First-principles data

K2SrFeO4 (space group I-4)
functional: r2SCAN+U
magnetic moment per atom: 0.0 μB per atom

triclinic niobium trisulfide, Bi substituting for Nb (site 1 of 2), 1 in 8
functional: DFT-HSE06
theoretical largest energy gap near the Fermi level: 0.962 eV
theoretical highest occupied to lowest unoccupied eigenvalue gap: 0.962 eV
measured: undoped NbS3 (P-1): band gap 1.0 eV (photoconduction edge)